Reported measurements

Task: give the experimental result for InSb (zincblende, F-43m, 8 atoms per cell).
Answer: volume of the unit cell 272 Å³

Q: What volume of the unit cell has been measured for Mn3Co20B6 (alloy, Fm-3m, 116 atoms per cell, 6 K, neutron powder diffraction)?
A: 1158 Å³.

Task: give the experimental result for Ba2YCu4O8 (Cmmm, Z = 2, 295 K, diffraction).
Answer: volume of the unit cell 404.8 Å³

Q: What volume of the unit cell has been measured for LiCoPO4 (Pnma, 28 atoms per cell, 243 K, diffraction)?
A: 284.3 Å³.

Q: What volume of the unit cell has been measured for CaNb2O6 (Pbcn, 36 atoms per cell, single crystal, single-crystal X-ray photographs)?
A: 446.9 Å³.

Task: give the experimental result for Rb4GeO4 (P21/c, Z = 4, diffraction).
Answer: volume of the unit cell 743.3 Å³

Q: What volume of the unit cell has been measured for Bi2Pt (Pa-3, Z = 4, 293 K, X-ray powder diffraction)?
A: 300.4 Å³.

Q: What volume of the unit cell has been measured for NdFe4Sb12 (filled skutterudite, Im-3, 34 atoms per cell)?
A: 761 Å³.

Q: What volume of the unit cell has been measured for Na4Zr2TiC4O16 (C2/c, 108 atoms per cell, diffraction)?
A: 1208 Å³.

Q: What volume of the unit cell has been measured for CeNiSn (Pnma, 12 atoms per cell)?
A: 264.2 Å³.

Q: What volume of the unit cell has been measured for V2Cu3O8 (P21/c, Z = 2, diffraction)?
A: 296.4 Å³.

Task: give the experimental result for SrSi6N8 (Imm2, 30 atoms per cell, single crystal, single-crystal X-ray diffraction).
Answer: volume of the unit cell 349.2 Å³